First-principles data

When a ZnTe (110)/CdSiAs2 (101) junction is calculated with r2SCAN+rVV10 with HSE06 band edges, the valence-band offset (ZnTe minus CdSiAs2) is -0.193 eV and the conduction-band offset (ZnTe minus CdSiAs2) is 0.387 eV.

When PtFeTi2 [No. 123] is calculated with DFT-r2SCAN, the average Bader volume of Ti is 9.9 Å³, the average Bader volume of Fe is 16.6 Å³ and the average Bader volume of Pt is 22.0 Å³.

We ran r2SCAN+rVV10 with HSE06 band edges on a ScAl3N4 (010) [wurtzite (11-20)]/Si (111) junction and found that its valence-band offset (ScAl3N4 minus Si) is -2.59 eV and its conduction-band offset (ScAl3N4 minus Si) is 1.34 eV.

We ran DFT-r2SCAN on alpha-quartz SiO2 [P3221] and found that its per-axis rms displacement of Si atoms from equilibrium at 0 K is 0.042 Å and its per-axis rms displacement of O atoms from equilibrium at 0 K is 0.060 Å.

When Na on Li's site in Li2CN2 [I4/mmm] (in the growth that favours it most) is calculated with r2SCAN with HSE06 band edges, the E_form at the VBM (q = 0) is 0.52 eV.

We ran r2SCAN+rVV10 on VAcRbS4 [No. 11] and found that its electric field gradient V_zz at V is -8.43 ×10²¹ V/m², its asymmetry parameter η of the V EFG tensor is 0.27, its magnitude of e²qQ/h at the V site is 10.6 MHz and its V NQR frequency ν_NQR (highest line) is 2.25 MHz.

We ran DFT-r2SCAN on Pd5RhFe4 [No. 12] and found that its Fe 3d partial density of states at the Fermi level per eV per Fe atom is 1.15, its Rh 4d partial density of states at the Fermi level per eV per Rh atom is 0.47 and its Pd 4d partial density of states at the Fermi level per eV per Pd atom is 0.31.

We ran DFT (LDA) on CClN [Pmmn] (at 6 GPa) and found that its volume per atom is 13.7 Å³/atom. Measurements on CClN (Pmmn) at ambient pressure find a volume of 21.63 Å³/atom (diffraction).

When a V_Al^{×} center in Al2Ti [No. 65] (lattice site 2a (0 0 0), μ_Al at the Al-rich limit) is calculated with DFT-r2SCAN, the formation energy without structural relaxation is 2.12 eV and the total magnetic moment change ΔM is 0.0 μ_B.

We ran PET-OMat-S (machine-learned potential) on Al4Rh6WMo [No. 139] and found that its speed of sound (shear waves, polycrystal) is 3.525 km/s and its θ_D from elastic constants is 485.1 K.

When Al9Zn2Sr3 [No. 71] is calculated with DFT-r2SCAN, the electric field gradient V_zz at Zn is 1.43 ×10²¹ V/m², the asymmetry parameter η of the Zn EFG tensor is 0.79, the magnitude of e²qQ/h at the Zn site is 4.23 MHz and the Zn NQR frequency ν_NQR (highest line) is 1.16 MHz.

When YTeF [P63mc] is calculated with DFT-PBEsol, the single-crystal elastic constant C13 is 34.54 GPa, the single-crystal elastic constant C33 is 136.7 GPa, the single-crystal elastic constant C44 is 11.12 GPa, the ν (Hill average) is 0.348, the longitudinal sound speed in the polycrystalline material is 4.014 km/s and the speed of sound (shear waves, polycrystal) is 1.936 km/s.

When In6NbTi5 [No. 71] is calculated with DFT-r2SCAN, the heat of formation is -0.24 eV atom⁻¹.

We ran DFT-r2SCAN on MgPdPt6 [P4/mmm] and found that its nearest-neighbour Mg–Pt distance is 2.77 Å, its nearest-neighbour Pd–Pt distance is 2.77 Å and its nearest-neighbour spacing d(Pt–Pt) is 2.77 Å.

We ran DFT-r2SCAN on Ga3Co2Mn5V2 [No. 119] and found that its theoretical density is 7.56 g/cm³, its cohesive energy of the solid is 3.86 eV atom⁻¹ and its DOS at the Fermi level is 0.485 per eV per atom.

We ran r2SCAN+U on Ni2YSr3O8 [No. 38] and found that its nearest-neighbour Ni–O distance is 1.89 Å, its nearest-neighbour Y–O distance is 2.33 Å and its nearest-neighbour Sr–O distance is 2.41 Å.